DFT results

When zinc blende ZnS (at 7.5 GPa) is calculated with DFT-PBEsol, the ν_VRH is 0.365, the v_L (polycrystal) is 5.817 km/s, the S-wave velocity of the polycrystalline material is 2.678 km/s and the Debye temperature from elastic constants is 344.2 K. Experimentally, ZnS (sphalerite, F-43m) at ambient pressure has a Poisson's ratio of 0.29 (CVD material), a longitudinal speed of sound of 5.38 km/s and a transverse speed of sound of 2.56 km/s. Experimentally, ZnS (zincblende, F-43m) at ambient pressure has a Debye temperature of 315 K.

When fcc Ir (space group Fm-3m) is calculated with DFT-PBEsol, the ν_VRH is 0.242, the v_L (polycrystal) is 5.619 km/s, the S-wave velocity of the polycrystalline material is 3.277 km/s and the Debye temperature from elastic constants is 448.1 K. Experiment gives Ir (Fm-3m) a Poisson's ratio of 0.26, a longitudinal speed of sound of 5380 m/s (fcc, 293 K), a transverse speed of sound of 3042 m/s (polycrystal, 293 K) and a Debye temperature of 420 K (low-temperature value).

When Ca2Ge (space group Fm-3m) is calculated with DFT-PBE, the ν_VRH is 0.223, the v_L (polycrystal) is 4.962 km/s, the S-wave velocity of the polycrystalline material is 2.962 km/s and the Debye temperature from elastic constants is 309.6 K.

When cubic BaF2 (space group Fm-3m) is calculated with DFT-PBEsol, the ν_VRH is 0.317, the v_L (polycrystal) is 4.389 km/s, the S-wave velocity of the polycrystalline material is 2.271 km/s and the Debye temperature from elastic constants is 282.6 K. In the lab, BaF2 (Fm-3m) shows a Poisson's ratio of 0.309 (298 K, Hill average of single-crystal elastic constants), a longitudinal speed of sound of 4.35 km/s (fluorite, polycrystal), a transverse speed of sound of 2.28 km/s (fluorite, polycrystal) and a Debye temperature of 282 K (from elastic constants, ultrasonic elastic constants at low temperature).